r2SCAN+U run on KMoN2F4 in Cm finished: V/N = 16 Å³ per atom
r2SCAN+rVV10 run on MgBe2N2 in P-3m1 finished: ΔH_f = -1.3 eV atom⁻¹
DFT (r2SCAN) run on Rb2ZrO3 in Cmc21 finished: V/N = 20 Å³ per atom
DFT-PBEsol run on In2GaN3 in Immm finished: V/N = 12 Å³ per atom
DFT-PBEsol run on CeNi2Zn in Fm-3m finished: ΔH_f = -0.2 eV atom⁻¹
r2SCAN+rVV10 run on Sc2SnF8 in Cmc21 finished: V/N = 16 Å³ per atom
isotropic Eliashberg theory in PBEsol run on SrPdN in P4_2/mmc finished: isotropic Eliashberg T_c = 0.0 K
DFT (r2SCAN) run on Zn2Ti3O8 in C2/m finished: ΔH_f = -2.8 eV atom⁻¹
r2SCAN+rVV10 run on manganese gallium selenide in I-4 finished: m_h* along the heaviest direction = 1.85 m₀, VB1–VB2 splitting at the VBM = 0.26 eV, minimum interband spacing to the next-higher band over near-edge electron states = 0.06 eV, minimum energy spacing between the highest and second-highest valence bands near the band edge = 0.04 eV
HSE06@PBE run on gamma-InSe in R3m finished: theoretical minimum direct band gap = 0.857 eV [experiment: smallest direct gap 1.35 eV (rhombohedral)]
DFT (r2SCAN) run on CaZn2Si2 in I4/mmm finished: V/N = 18 Å³ per atom
DFT (r2SCAN) run on B1 lanthanum phosphide, +1.5% uniaxial strain along [001] finished: crystal density = 4.989 g/cm^3, mean nearest-neighbour distance = 3.029 angstrom, shortest P–neighbor distance in the first coordination shell = 3.029 angstrom, largest P–ligand distance in the first coordination shell = 3.081 angstrom, avg. transverse strain ε_T = -0.222 % [experiment: unstrained LaP (Fm-3m): density 5.22 g/cm³]
DFT (r2SCAN) run on ordered Mg0.5Zn1.5TiO4 in C2/c finished: ΔH_f = -2.6 eV atom⁻¹
DFT-PBEsol run on wurtzite boron phosphide, -1% biaxial strain in the (0001) plane finished: softest optical mode frequency at q = 0 (negative if unstable) = 210.6 cm-1, average κ_L at room temperature = 484.8 W/mK, κ_ph(300 K) perpendicular to the c axis = 530.0 W/mK, lattice thermal conductivity parallel to c (300 K) = 394.3 W/mK, isotropic average of the lattice thermal conductivity tensor at room temperature in the absence of isotopic disorder = 536.2 W/mK [experiment: unstrained BP (F-43m): thermal conductivity 350 W/(m K) (300 K), thermal conductivity 490 W/(m K); unstrained BP (cubic, F-43m): thermal conductivity 500 W/(m K) (298 K)]
DFT (r2SCAN) run on HfPtSn in F-43m finished: crystal density = 12.80 g/cm^3, E_hull (compound itself excluded from the hull) = -231 meV per atom, cohesion energy = 6.19 eV atom⁻¹
DFT (r2SCAN) run on SnRuSe in Pmn2_1 finished: magnetization M = 0.0 μ_B/atom